First-principles data

Ba3AuO4 (Pmma, orthorhombic) / r²SCAN / volumetric mass density: 7.27 g/cm3 / E_compound − E_competing phases: 20 meV per atom / cohesive energy of the solid: 4.84 eV per atom
Ir3La/a-Al2O3 interface / r²SCAN (remark: a learned potential made the glass; this method failed a lab check: effective work function on HfO₂) / WF_eff: 3.824 eV
ordered Ta0.5Nb0.5Mn (102) surface (P4/mmm, tetragonal), outermost layer TaNbMn2, subsurface TaNbMn2 / r²SCAN / γ_surf: 3.1 J m-2
C5FeO5 (C2/c, monoclinic), external pressure of 6 GPa / r2SCAN+D3(BJ) (remark: doubtful: two programs disagree under rVV10) / conduction-band effective mass: 3.59 m_0
ZnCoCm2O6 (R-3, rhombohedral) / r2SCAN+U / effective mass of holes in the a–b plane: 6.7 m_0 / effective hole mass along the crystallographic c axis: 16 m_0
NaGaSi2O6 (C2/c, monoclinic) / r²SCAN / incompressibility: 129 GPa; vs experimental value: bulk modulus 122 GPa (clinopyroxene, 300 K)
MgHfF6 (R-3, rhombohedral) / HSE (remark: without LO-TO splitting) / highest Γ-point phonon frequency: 663 cm^-1
Ca3Ni3Ga8 (Immm, orthorhombic) / r²SCAN / ω_p: 3.66 eV / rms electron group velocity at E_F: 5.05 ×10⁵ m/s / resistivity–mean free path product (ρλ): 19.8 ×10⁻¹⁶ Ω m² / lowest plasma frequency ω_p: 3.05 eV / largest intraband plasma frequency: 4.51 eV / resistivity × MFP along the best axis: 12.6 ×10⁻¹⁶ Ω m²